Computed values

Q: What does DFT-PBE give for HfBe2 [P6/mmm]?
A: The volume is 13.1 Å³/atom.

Q: What does r2SCAN+U give for NaLaCoO3 [P4/mmm]?
A: The volume is 13.8 Å³/atom.

Q: What does DFT-PBEsol give for Y2C [R-3m] (-1% biaxial strain in the (0001) plane)?
A: The volume is 22.0 Å³/atom.
When unstrained Y2C (R-3m) is measured, the volume is 22.71 Å³/atom (diffraction).

Q: What does DFT (r2SCAN) give for NaLi3FeH6 [R-3m]?
A: The volume is 9.3 Å³/atom.

Q: What does r2SCAN+rVV10 give for MgMo2S7 [P-421m]?
A: The volume is 28.6 Å³/atom.

Task: estimate the r2SCAN+rVV10 result for RaSrMg2Se4 [Cm].
Answer: volume 28.8 Å³/atom

Q: What does DFT (r2SCAN) give for gamma-WO3?
A: The volume is 13.4 Å³/atom.
In experiments on it, the volume is 13.22 Å³/atom (diffraction).

Q: What does r2SCAN+rVV10 give for RbK2As7 [P-1]?
A: The volume is 32.5 Å³/atom.

Q: What does DFT-PBE give for FePdCu [Imm2]?
A: The volume is 13.2 Å³/atom.

Q: What does MACE-MPA-0 (machine-learned potential) give for NaNCO [R3m] (+0.75% biaxial strain in the (0001) plane)?
A: The volume is 15.2 Å³/atom.
Measurements on unstrained NaNCO (R3m) find a volume of 13.93 Å³/atom (diffraction).

Task: estimate the DFT-PBEsol result for chalcopyrite CuInS2 [I-42d].
Answer: volume 20.8 Å³/atom
In the lab, CuInS2 (I-42d) shows a volume of 21.04 Å³/atom (diffraction).

Q: What does DFT (r2SCAN) give for GdMgTl [P63mc]?
A: The volume is 25.7 Å³/atom.

Task: estimate the DFT (r2SCAN) result for Ta6Si3B [P63/mcm].
Answer: volume 15.8 Å³/atom

Task: estimate the DFT-PBEsol result for rock-salt TaC [Fm-3m].
Answer: volume 11.0 Å³/atom
Experiment gives it a volume of 11.04 Å³/atom (diffraction).

Task: estimate the DFT (r2SCAN) result for KHg2 [Imma].
Answer: volume 31.7 Å³/atom
Experiment gives it a volume of 30.55 Å³/atom (diffraction).

Q: What does DFT-PBE give for CeZrRe3Os [P-3m1]?
A: The volume is 18.2 Å³/atom.